monoclinic CoCsO4P by r²SCAN+U → Weiss temperature -7.7 K
LaLiNi (102) (Pnma, #62), no spin by DFT (r2SCAN) → WF 2.7 eV
LiCl(100) on RhF3(01-12) by r²SCAN+rVV10 with HSE06 band edges → valence band offset of LiCl with respect to RhF3 0.658 eV, conduction band offset of LiCl with respect to RhF3 5.35 eV
LaCrAsO (P4/nmm) by DFT (r2SCAN) → ⟨q_Bader⟩(La) 2.00 e, ⟨q_Bader⟩(Cr) 0.75 e, ⟨q_Bader⟩(As) -1.40 e, ⟨q_Bader⟩(O) -1.35 e
Ag14Sn2Te9 (P-1, #2) by r²SCAN+rVV10 → ⟨q_Bader⟩(Ag) 0.15 e, ⟨q_Bader⟩(Sn) 0.66 e, ⟨q_Bader⟩(Te) -0.38 e
rhombohedral vanadium sesquioxide, -1.2% biaxial strain in the (10-10) plane by DFT (r2SCAN) → atomic volume 10 Å^3/atom; vs measured: unstrained V2O3 (R-3c): volume = 9.86 Å³/atom (diffraction)
Na/In2AsP(001) Schottky contact by r²SCAN with HSE06 band edges (remark: this method failed a lab check: a barrier's change between two contacts on one III–V crystal; this method failed a lab check: a barrier's change between two nitrides or other such compounds on Si or Ge) → Schottky barrier height for electrons -0.289 eV, Schottky barrier height for holes 1.04 eV
Fe2GaInMn4 (Pmmm, #47) by r²SCAN-L → electronic density of states near the Fermi level (within about 0.2 eV) 0.864 states/eV per atom, spin polarization P close to the Fermi level 1.89 %, maximum local spin moment 2.906 Bohr magnetons
CuMg31O72V15W (P3, #143) by DFT (r2SCAN) → atomic volume 10 Å^3/atom
V8Mo3 (C2/m) by DFT (r2SCAN) → atomic volume 14 Å^3/atom
I2SeSn3Te (Cm, #8) by PET-OMAD-S (machine-learned potential) → atomic volume 34 Å^3/atom
AgCu2Zn3 (110) (P4/mmm, #123), 4.0 Å film by DFT (r2SCAN) (remark: doubtful) → electronic density of states near the Fermi level (within about 0.2 eV) 0.372 states/eV per atom
Y3Ni3Ga (Cmcm) by DFT (r2SCAN) → per-atom electron population of the occupied Ga(4p) states 2.6, centre of gravity of the occupied Ga 4p states with respect to the Fermi energy -2.63 eV
Ca2NBr (calcium nitride bromide) (R-3m, #166) by r²SCAN + SOC → energy separation of the spin-split valence bands 0.00 meV, spin-splitting parameter α of the valence band 0.00 eV Å, conduction-band spin splitting Δ_c 0.00 meV, conduction-band spin-splitting coefficient α 0.00 eV Å
BaLaNpO6 (P-31c, #163) by DFT (r2SCAN) → computed energy band gap 1.5 eV
BiBr6LiMn (P-31c, #163) by r²SCAN+U+rVV10 → conduction-band effective mass 1.10 m_0